{"formula": "La2GeTe", "sg": "R3m, No. 160", "xc": "HSE06", "computed electronic band gap [eV]": 0.3}
{"formula": "SrCuSeF", "sg": "P4/nmm", "case": "-1% uniaxial strain along [110]", "xc": "HSE06", "computed electronic band gap [eV]": 2.4, "measured": "SrCuSeF (P4/nmm): band gap 2.8 eV (film, UV-vis-NIR optical transmission)"}